{"formula": "Rh2HfGa", "sg": "I4/mmm", "xc": "r²SCAN", "real part ε1 of the complex permittivity for 633 nm light": 11, "ε2 at 633 nm": 16}
{"formula": "hafnium indium carbide", "sg": "No. 160", "xc": "PBEsol", "mean atomic volume [Å³/atom]": 17.2}
{"formula": "CuGeInSe4", "sg": "No. 82", "case": "antimony-on-germanium substitution (Sb(Ge)), at the chemical potential limit most favorable to the defect", "xc": "r2SCAN+rVV10 with HSE06 band edges", "E_form (EF at midgap) [eV]": 1.00}
{"formula": "AsPSiZn", "sg": "No. 9", "case": "arsenic vacancy (V(As))", "xc": "DD-RSH-CAM", "(+/0) donor level above the valence band [eV]": 0.71, "(+/0) donor level below the conduction band [eV]": 1.13, "(0/-) acceptor level above the valence band [eV]": 1.06, "(0/-) acceptor level below the conduction band [eV]": 0.77}
{"formula": "ZnSeO3", "sg": "Pbca", "xc": "optB86b-vdW", "formation enthalpy [eV per atom]": -1.17, "lab value": "ZnSeO3 (α): formation enthalpy -636.8 kJ/mol, or -1.32 eV/atom (298 K, approximate, derived from dissolution enthalpy, acid solution calorimetry)"}
{"formula": "C15H11ClO2", "sg": "No. 2", "xc": "r2SCAN+rVV10 shifted to the HSE06 gap", "lowest photon energy with direct absorption coefficient α_dir ≥ 1 μm⁻¹ [eV]": 3.75, "computed onset energy in excess of the band gap Eg [eV]": 0.09, "lowest photon energy with direct absorption coefficient α_dir ≥ 10 μm⁻¹ [eV]": 4.00, "direct-transition absorption coefficient α(589 nm) [per μm]": 0.00, "limiting efficiency of a 0.5-micrometre-thick solar cell based on the direct absorption spectrum [%]": 0.4}
{"formula": "La2MoTe3O12", "sg": "Pnma", "xc": "r²SCAN", "average QTAIM atomic volume of La [Å^3]": 17.8, "average QTAIM atomic volume of Mo [Å^3]": 11.2, "average QTAIM atomic volume of Te [Å^3]": 20.1, "average QTAIM atomic volume of O [Å^3]": 15.5}
{"formula": "As2Ca3Ge4Mn", "sg": "No. 164", "xc": "r²SCAN", "modulus of elasticity in shear [GPa]": 31, "elastic modulus [GPa]": 78}
{"formula": "AgCdCuSiTe4", "sg": "No. 82", "case": "silver vacancy (V(Ag)), at the chemical potential limit most favorable to the defect", "xc": "r2SCAN+rVV10 with HSE06 band edges", "energy of formation for net charge 0 with the electron chemical potential at the VBM [eV]": 0.48, "energy of formation for net charge -1 with the electron chemical potential at the VBM [eV]": 0.51}
{"formula": "BrCl3GeTl2", "sg": "No. 107", "xc": "r2SCAN+rVV10", "hole eff. mass (ab plane) [m_0]": 0.12, "effective hole mass along the crystallographic c axis [m_0]": 3.9}
{"formula": "rhombohedral Ni3Se2(10-11)/orthorhombic Zn2SnO4(001) [spinel (100)]", "xc": "r2SCAN+rVV10", "shortest nearest-neighbour distance across the interface [Å]": 1.96}
{"formula": "LiCa3YMg3S8", "sg": "R-3m", "xc": "PBEsol", "crystallographic density Dx [g cm⁻³]": 2.86, "signed distance to the hull of all other phases (positive above) [meV/atom]": 20}
{"formula": "S2SnY4", "sg": "No. 63", "xc": "r2SCAN+rVV10", "CIELAB lightness": 69, "a* coordinate in CIELAB color space": 2, "b* value": 0.00, "chroma (C*ab)": 2}
{"formula": "Al4EuRhSi2", "sg": "No. 123", "xc": "r²SCAN", "largest local spin moment inside an integration sphere [μB]": 6.78}
{"formula": "Al2Ge4Sc3", "sg": "No. 12", "xc": "r²SCAN", "electric field gradient Vzz at Al [×10²¹ V/m²]": 1.47, "Al-site field-gradient asymmetry parameter": 0.64, "Al quadrupolar coupling constant CQ (absolute value) [MHz]": 5.21, "highest-frequency Al NQR line [MHz]": 1.46}
{"formula": "CN2NbW2", "sg": "No. 38", "case": "uniaxially strained by -2% along [100]", "xc": "r²SCAN", "maximum first-shell bond length around nitrogen [Å]": 2.222, "mean transverse normal strain [%]": 0.450}
{"formula": "yttrium oxytelluride", "sg": "No. 139", "case": "(110) plane strained biaxially by +2%, remaining dimensions unchanged", "xc": "HSE06", "computed electronic band gap [eV]": 1.61}
{"formula": "Ag2CuPS4", "sg": "I-4", "xc": "r2SCAN+D3(BJ)", "remark": "without LO-TO splitting", "highest phonon wavenumber at q = 0 (without LO–TO splitting) [cm⁻¹]": 490}
{"formula": "RhZn", "sg": "C2/m", "xc": "r²SCAN", "resistivity × MFP, worst axis [×10⁻¹⁶ Ω m²]": 18.8}
{"formula": "Mg30ZnCrO32", "sg": "P4/mmm", "xc": "r2SCAN+U", "E_hull [meV/atom]": 28, "crystallographic density Dx [g cm⁻³]": 3.77}
{"formula": "YZn3Zr2", "sg": "No. 123", "xc": "r²SCAN", "remark": "metallic, and in good metals electrons carry most of the heat", "Pugh's ductility index (B/G)": 2.11, "longitudinal sound velocity [km s⁻¹]": 4.83, "shear wave velocity [km s⁻¹]": 2.60, "mean sound speed [km s⁻¹]": 2.91, "Debye temperature (ΘD) [K]": 321, "amorphous limit of the lattice thermal conductivity [W/m-K]": 0.77}
{"formula": "Ni3Pt", "sg": "No. 139", "case": "(100) surface plane, film 9.0 angstroms in thickness", "xc": "SOGGA", "density of states within about 0.2 eV of the Fermi energy [states/eV per atom]": 1.656, "spin polarisation near the Fermi level [%]": -70.11, "maximum atom-resolved spin moment [μB]": 0.786}
{"formula": "AuInPdPt", "sg": "No. 47", "xc": "r²SCAN", "DOS at the Fermi level [per eV per atom]": 0.16}
{"formula": "Cl4O2PuTl2", "sg": "No. 12", "xc": "r2SCAN+rVV10", "elastic stiffness C44 [GPa]": 12.0, "elastic stiffness C55 [GPa]": 3.4, "elastic stiffness C66 [GPa]": 9.5, "elastic stiffness C15 [GPa]": 1.7, "elastic stiffness C25 [GPa]": 4.1, "elastic stiffness C35 [GPa]": 2.3}
{"formula": "BaPd3F9", "sg": "C2221", "xc": "r²SCAN", "effective hole mass along the crystallographic c axis [m_0]": 10}
{"formula": "Br2Cl4Cs2Rh", "sg": "No. 139", "xc": "r2SCAN+rVV10", "formation enthalpy [eV per atom]": -1.45}
{"formula": "GeHfNi2", "sg": "No. 194", "xc": "r²SCAN", "N(EF) with SOC [per eV per atom]": 0.74}
{"formula": "CdSe2O5", "sg": "C2/c", "xc": "r²SCAN", "mean atomic volume [Å³/atom]": 15.2, "lab value": "volume 14.89 Å³/atom (298 K, diffraction)"}
{"formula": "Ag7CrF12", "sg": "R-3", "xc": "r2SCAN+U", "magnetic moment per atom [μB/atom]": 0.05}
{"formula": "AgAsZn", "sg": "No. 186", "xc": "PET-OMat-S (machine-learned potential)", "remark": "doubtful: the cell is unstable against strain in DFT", "C11 [GPa]": 76.23, "C12 [GPa]": 108.0, "C13 [GPa]": 28.59, "C33 [GPa]": 59.72, "C44 [GPa]": 15.98}
{"formula": "Ba2Ag3In6", "sg": "P-62m", "xc": "r²SCAN", "remark": "metallic, and in good metals electrons carry most of the heat", "Pugh's ductility index (B/G)": 2.61, "longitudinal sound velocity [km s⁻¹]": 3.14, "shear wave velocity [km s⁻¹]": 1.58, "mean sound speed [km s⁻¹]": 1.78, "Debye temperature (ΘD) [K]": 174, "amorphous limit of the lattice thermal conductivity [W/m-K]": 0.38}
{"formula": "LuMoO6Ra2", "sg": "No. 71", "xc": "r2SCAN+U", "O 2p orbital occupancy per atom": 5.1, "occupied O 2p band center relative to the valence band maximum [eV]": -3.49}